Computed values

With r²SCAN, we obtain for tetragonal LaVO4 (under 4.5 GPa pressure) (remark: without LO-TO splitting) a highest Γ-point phonon frequency of 910 cm⁻¹. Experiment gives LaVO4 (P21/c) at ambient pressure a highest zone-centre phonon of 882 cm⁻¹ (single crystal, polarized Raman).